Computed values

Within HSE06, orthorhombic SrCuScSe3 (Cmcm) is found to have a theoretical least direct gap of 1.81 eV.

tetragonal K2Mn2OS2 (I4/mmm) was studied in HSE06, where its theoretical least direct gap equals 3.37 eV.

Within r²SCAN+rVV10, monoclinic BeMnPN3 (Cc) is found to have a theoretical least direct gap of 2.30 eV.

Within HSE06, rhombohedral LaAlH6 (R-3m) is found to have a theoretical least direct gap of 4.04 eV.

inverse perovskite Sr3GeO (Pnma) was studied in HSE06, where its theoretical least direct gap equals 0.73 eV.

rhombohedral Cr2S3 (R-3) was studied in HSE06, where its theoretical least direct gap equals 1.39 eV. Experiment gives it a band gap of 0.98 eV (powder, UV-Vis absorption).

Within HSE06, tetragonal Tl2HgSiS4 (I-42m) is found to have a theoretical least direct gap of 1.71 eV and a theoretical band gap with spin-orbit coupling of 1.48 eV.

Within HSE06, monoclinic Rb2PdI5 (C2/m) is found to have a theoretical least direct gap of 0.68 eV.